Reported measurements

| composition | volume of the conventional unit cell [Å³], experimental |
|---|---|
| LiZnAs (F-43m, Z = 4, powder, X-ray diffraction) | 210 |
| Ba(AsIr)2 (I4/mmm, 10 atoms per cell, polycrystal, 295 K, powder X-ray diffraction) | 210 |
| NaSbO3 (pyrochlore type, Fd-3m, 80 atoms per cell, poorly crystallized) | 1060 |
| Cd (hexagonal, P63/mmc, 2 atoms per cell) | 43 |